Cl$_{6}$KMgNp (#163) | r2SCAN+rVV10 | calculated min. direct gap 2.02 eV | calculated E$_{g}$ (with SOC) 1.82 eV
NaO$_{6}$RuSr$_{2}$ (#14) | HSE06 | calculated min. direct gap 1.18 eV
K$_{5}$NpO$_{5}$ (#5) | HSE06 | calculated min. direct gap 2.12 eV
BrCuIO$_{2}$Pb$_{2}$ (#8) | r2SCAN+rVV10 | calculated min. direct gap 0.74 eV | calculated E$_{g}$ (with SOC) 0.20 eV
CsSnI3 (Pnma) | PBEsol (remark: it relaxed far from the starting structure) | calculated min. direct gap 0.55 eV
S$_{4}$TaTl$_{3}$ (#217) | HSE06+D3 | calculated min. direct gap 3.18 eV; vs lab value: band gap = 2.6 eV
MoO$_{6}$PaSr (#163) | HSE06 | calculated min. direct gap 1.53 eV
Cu$_{2}$Rb$_{2}$Se$_{4}$Zr (#12) | HSE06 | calculated min. direct gap 0.45 eV | calculated E$_{g}$ (with SOC) 0.43 eV | calculated spin-orbit-corrected direct band-gap energy 0.43 eV
C$_{7}$H$_{5}$Br$_{2}$O$_{2}$Re (#11) | HSE06 | calculated min. direct gap 2.87 eV | calculated E$_{g}$ (with SOC) 2.57 eV | calculated spin-orbit-corrected direct band-gap energy 2.84 eV
bismuth pyrotitanate (#12) | GW (G0W0@r2SCAN) | calculated min. direct gap 4.24 eV | Z$_{VBM}$ 0.77 | quasiparticle renormalization factor Z at the CBM 0.81 | calculated E$_{g}$ (with SOC) 3.84 eV | calculated spin-orbit-corrected direct band-gap energy 3.84 eV; vs lab value: Bi2Ti2O7 (pyrochlore, Fd-3m): band gap = 2.8 eV (approximate)
Cd2Sn2As3P (C2) | HSE06 | calculated min. direct gap 0.50 eV
AsCdCuHO$_{5}$ (#62) | r2SCAN | calculated min. direct gap 1.26 eV
As$_{6}$Cs$_{3}$PaU$_{2}$ (#12) | HSE06 | calculated min. direct gap 1.37 eV
cubic BaZrO3 (Pm-3m), on the r2SCAN structure | G0W0@r2SCAN, plus r2SCAN's shift by spin-orbit coupling | calculated min. direct gap 5.41 eV; vs lab value: smallest direct gap = 4.89 eV (cubic perovskite, UV-visible transmittance)
BiI$_{10}$O$_{30}$Rb$_{4}$Sb (#5) | r2SCANh | calculated min. direct gap 4.00 eV | calculated E$_{g}$ (with SOC) 3.75 eV | mass density 4.97 g/cc | formation energy with respect to competing phases 21 meV per atom
Ge$_{2}$S$_{6}$SnSr (#15) | HSE06 | calculated min. direct gap 2.14 eV | calculated E$_{g}$ (with SOC) 2.05 eV | calculated spin-orbit-corrected direct band-gap energy 2.13 eV
Br$_{4}$MnSn (#12) | HSE06 | calculated min. direct gap 3.04 eV | calculated E$_{g}$ (with SOC) 2.98 eV
MnN$_{4}$ReSr$_{2}$ (#59) | HSE06 | calculated min. direct gap 0.80 eV
CuGaHg$_{2}$MgTe$_{5}$ (#20) | HSE06 | calculated min. direct gap 1.06 eV
LiCu3Ge2O6 (C2/m) | HSE06 | calculated min. direct gap 2.51 eV
cobalt tantalate (#150) | HSE06 | calculated min. direct gap 3.98 eV | calculated E$_{g}$ (with SOC) 3.84 eV; vs lab value: CoTa2O6 (P42/mnm): optical gap = 3.22 eV (taking the gap as direct, at an unstated temperature, by diffuse reflectance, on a powder)
Ba3Ac2PuN6 (C2/m) | HSE06 | calculated min. direct gap 1.00 eV
C$_{10}$H$_{14}$F$_{6}$N$_{2}$O$_{4}$V$_{2}$ (#2) | HSE06 | calculated min. direct gap 2.54 eV
rock-salt lithium bromide (#225), on the r2SCAN structure | PBE0 | calculated min. direct gap 6.90 eV; vs lab value: band gap = 7.6 eV